First-principles data

CaBe2As2 (space group No. 164); PET-OMAD-S (machine-learned potential); elastic constant C44 37.02 GPa; Poisson's ratio (Hill average) 0.230; longitudinal speed of sound in a polycrystal 5.812 km/s; transverse speed of sound in a polycrystal 3.444 km/s; elastic Debye temperature 439.4 K
alpha-Mg3Bi2 (space group P-3m1); PBE; shear modulus 15 GPa; Young's modulus 38 GPa; vs measured: shear modulus 13.4 GPa (resonant ultrasound spectroscopy), Young's modulus 36 GPa (by resonant ultrasound spectroscopy)
Zr2Co2Pb (space group No. 65); r2SCAN; energy of formation -0.26 eV/atom
YHfC2 (space group No. 166); PBE; density 8.48 g/cm³; cohesive energy 7.03 eV/atom; states at Fermi level 0.49 per eV per atom
WV2 (space group Fd-3m); MACE-MPA-0 (machine-learned potential); shear modulus (Hill average) 100.7 GPa; Young's modulus (Hill average) 262.0 GPa; elastic constant C11 341.0 GPa; elastic constant C12 158.7 GPa; elastic constant C44 107.6 GPa; Poisson's ratio (Hill average) 0.301
KAlF4 (space group No. 123); DD-r2SCANH; calculated band gap 13.54 eV
MnNi3Ti2O8 (space group No. 166); rigid-ion Morse (force field); bulk modulus 162 GPa
Cs2TlNbSe4 (space group No. 121); HSE06; calculated least direct gap 2.88 eV; calculated band gap with spin-orbit coupling 2.60 eV